{"compound": "Hf3GeO8", "space_group": "P4/mmm", "method": "RPBE", "theoretical band gap [eV]": 0.16}
{"compound": "Tl3AsTe3", "space_group": "P2_13", "method": "r2SCAN+rVV10", "mean atomic volume [Å³ per atom]": 33.4}
{"compound": "Bi2PbPo2Te2", "space_group": "R-3m", "method": "HSE06 hybrid DFT", "theoretical direct band gap [eV]": 0.57}
{"compound": "Co3S4", "space_group": "P-3m1", "method": "r2SCAN meta-GGA", "density [g/cm3]": 4.23, "energy relative to competing phases [meV atom⁻¹]": 115, "cohesive energy [eV atom⁻¹]": 4.14, "N(EF) [per eV per atom]": 0.37, "observed": "Co3S4 (linnaeite, spinel type, Fd-3m): density = 4.8772 g/cm³ (298 K, X-ray diffraction)"}
{"compound": "defect chalcopyrite In2ZnSe4", "system": "temperature: 300, bands: hse06, carriers: holes, doping: 19", "method": "strained cells' stresses (r2SCAN)", "AMSET input longitudinal modulus [GPa]": 61}
{"compound": "AlPt2Sc", "space_group": "Fm-3m", "method": "DFT (PBEsol)", "enthalpy of formation [eV atom⁻¹]": -1.11}
{"compound": "Np2C", "space_group": "R-3m", "method": "r2SCAN+rVV10", "magnetization M [μB per atom]": 0.00}
{"compound": "Ba3SrSn2O8", "space_group": "Amm2", "method": "r2SCAN meta-GGA", "density [g/cm3]": 6.39, "energy relative to competing phases [meV atom⁻¹]": 10, "cohesive energy [eV atom⁻¹]": 5.26}
{"compound": "LaRu2Ga3", "space_group": "P6/mmm", "method": "r2SCAN meta-GGA", "magnetization M [μB per atom]": 0.00}
{"compound": "BaIr2As2", "space_group": "I4/mmm", "method": "r2SCAN meta-GGA", "enthalpy of formation [eV atom⁻¹]": -0.75}
{"compound": "CoTaB2", "space_group": "Pnma", "method": "DFT (PBE)", "enthalpy of formation [eV atom⁻¹]": -0.64}
{"compound": "Nb2MoB2", "space_group": "P4/mbm", "method": "PBEsol with the coupling to phonons", "electronic specific heat coefficient γ [mJ/(mol K²)]": 3.93}
{"compound": "RhV3H", "space_group": "Amm2", "method": "r2SCAN+rVV10", "density [g/cm3]": 7.58, "energy relative to competing phases [meV atom⁻¹]": 102, "cohesive energy [eV atom⁻¹]": 4.82, "N(EF) [per eV per atom]": 0.58}
{"compound": "TiSrN2", "space_group": "P4/nmm", "method": "r2SCAN meta-GGA", "density [g/cm3]": 4.68, "cohesive energy [eV atom⁻¹]": 5.62}
{"compound": "WMnO4", "space_group": "P2/c", "method": "r2SCAN meta-GGA", "density [g/cm3]": 7.33, "energy relative to competing phases [meV atom⁻¹]": -90, "cohesive energy [eV atom⁻¹]": 6.06, "observed": "density = 7.228 g/cm³ (huebnerite (wolframite type), 298 K, X-ray density, X-ray diffraction)"}
{"compound": "cubic TaC", "method": "DFT (PBE)", "near-Fermi-level density of states (DOS, window half-width ≈ 0.2 eV) [states/eV per atom]": 0.319, "average Fermi velocity [10⁵ m/s]": 9.501}
{"compound": "Ca2P2S6", "space_group": "P2_1/c", "method": "G0W0@r2SCAN, before the exciton", "theoretical fundamental gap from G0W0 without electron–hole interaction [eV]": 4.93}
{"compound": "AlH3", "space_group": "R-3c", "system": "P = 5 GPa", "method": "LDA (VWN)", "conduction-band effective mass [m_0]": 0.33}
{"compound": "PdCs2F4", "space_group": "I4/mmm", "method": "r2SCAN meta-GGA", "maximum on-site magnetic moment [Bohr magnetons]": 1.27, "magnetisation μ0M [T]": 0.00, "energy gain of the FM state over the most stable alternative spin configuration [meV per magnetic atom]": -252}
{"compound": "B2 AgSc", "space_group": "Pm-3m", "system": "+1% [001] uniaxial strain", "method": "DFT (PBE)", "mean atomic volume [Å³ per atom]": 20.3, "observed": "unstrained AgSc (Pm-3m): volume = 19.86 Å³/atom (diffraction)"}
{"compound": "AgLaSb2", "space_group": "P4/nmm", "system": "P = 2 GPa", "method": "DFT (PBEsol)", "remark": "without LO-TO splitting", "top zone-centre optical mode [cm⁻¹]": 169, "observed": "AgLaSb2 (P4/nmm) at ambient pressure: highest zone-centre phonon = 151 cm⁻¹ (single crystal, 295 K, Raman)"}
{"compound": "Li7O2N", "space_group": "Immm", "method": "DFT (PBE)", "mean atomic volume [Å³ per atom]": 8.3}
{"compound": "alpha-quartz SiO2", "space_group": "P3121", "method": "DFT (PBEsol)", "min. optical phonon freq. at Γ (imag. as negative) [cm⁻¹]": 121.5, "mean phonon thermal conductivity κph at a temperature of 300 K [W/mK]": 5.140, "phonon thermal conductivity κph in the plane normal to c at room temperature [W/mK]": 4.047, "c-axis κ_lat at room temperature [W/mK]": 7.326, "average κL at room temperature (isotopically pure) [W/mK]": 5.151, "observed": "thermal conductivity = 7.69 W/(m K) (alpha-quartz, polycrystal, 298 K), thermal conductivity = 6.8 W/(m K) (α-quartz, single crystal, in the basal plane, 273 K), thermal conductivity = 10.4 W/(m K) (low quartz, single crystal, along c, 298 K)"}
{"compound": "BeTe", "space_group": "F-43m", "system": "P = 6 GPa", "method": "DFT-LDA", "mean atomic volume [Å³ per atom]": 19.8}